Simulation summary

C4H6N2O6 (P-1); r2SCAN + spin-orbit coupling; r2SCAN gap with the coupling 3.47 eV
C12H34B12N4 (P-1); r2SCAN + spin-orbit coupling; r2SCAN gap with the coupling 4.91 eV
C8H8O4W (Aea2); r2SCAN + spin-orbit coupling; r2SCAN gap with the coupling 3.32 eV
Br3ClCs2Pb (Immm); r2SCAN + spin-orbit coupling; r2SCAN gap with the coupling 1.75 eV
AgF9Xe (I4/m); r2SCAN + spin-orbit coupling; r2SCAN gap with the coupling 1.98 eV
SSeSn (C2/m); r2SCAN + spin-orbit coupling; r2SCAN gap with the coupling 0.80 eV [experimental value: SSeSn (alloy, P-3m1): band gap 1.59 eV (nanostructure, diffuse reflectance)]
Ag8Cl6Se (R-3); r2SCAN + spin-orbit coupling; r2SCAN gap with the coupling 0.67 eV
C2O6Th (C2/c); r2SCAN + spin-orbit coupling; r2SCAN gap with the coupling 5.00 eV